First-principles data

RPBE run on C54 TiGe₂ [Fddd], compare: mixture finished: volume in RPBE = 16.56 Å³ per atom, formation energy in RPBE = -0.379 eV per atom; vs experiment: volume 15.97 Å³/atom (diffraction)
RPBE run on Co8Pd [I4/mmm], compare: mixture finished: volume in RPBE = 11.80 Å³ per atom, formation energy in RPBE = 0.035 eV per atom, largest moment on an atom in RPBE = 1.84 μB